We ran r2SCAN+rVV10 on Si18B49C6N27 glass (2.467 g/cc) (remark: a learned potential made the glass) and found that its E-modulus is 227.770 GPa, its CN_avg is 3.957, its bond length averaged over all bonds is 1.733 Å, its energy of formation from the elements is -0.300 eV/atom and its pressure P is -1.324 GPa.
We ran r2SCAN+rVV10 on Si42N50O8 glass (2.878 g/cc) (remark: a learned potential made the glass) and found that its E-modulus is 235 GPa, its bond length averaged over all bonds is 1.750 Å, its energy of formation from the elements is -1.27 eV/atom and its pressure P is -7.0 GPa.
We ran r2SCAN+rVV10 on Si95H5 glass (2.404 g/cc) (remark: a learned potential made the glass) and found that its E-modulus is 118.776 GPa, its bond length averaged over all bonds is 2.336 Å, its energy of formation from the elements is 0.265 eV/atom and its pressure P is 3.342 GPa.
When Si65O10H25 glass (1.950 g/cc) is calculated with r2SCAN+rVV10 (remark: a learned potential made the glass), the E-modulus is 63.573 GPa, the CN_avg is 3.726, the bond length averaged over all bonds is 2.243 Å, the energy of formation from the elements is -0.249 eV/atom and the pressure P is 0.319 GPa.
When Si71N13H16 glass (2.346 g/cc) is calculated with r2SCAN+rVV10 (remark: a learned potential made the glass), the E-modulus is 112.053 GPa, the CN_avg is 3.840, the bond length averaged over all bonds is 2.200 Å, the energy of formation from the elements is -0.026 eV/atom and the pressure P is 1.940 GPa.
We ran r²SCAN on NbO2 (niobium dioxide) [I4_1/amd] and found that its E-modulus is 258 GPa, its Poisson's ratio is 0.29, its mass density is 5.85 g/cc, its bulk modulus B is 184 GPa and its universal elastic anisotropy index is 3.3. In experiments on NbO2 (I41/a), the density is 5.9 g/cm³ (X-ray). In experiments on NbO2 (distorted rutile (alpha), I41/a), the bulk modulus is 230 GPa (powder, equation of state from x-ray diffraction). In experiments on NbO2 (tetragonal, I41/a), the Poisson's ratio is 0.318 (298 K, Hill average from single-crystal constants, ultrasonic pulse).
When Si93N7 glass (2.479 g/cc) is calculated with r2SCAN+rVV10 (remark: a learned potential made the glass), the E-modulus is 128.141 GPa, the CN_avg is 3.934, the bond length averaged over all bonds is 2.280 Å, the energy of formation from the elements is 0.147 eV/atom and the pressure P is 2.526 GPa.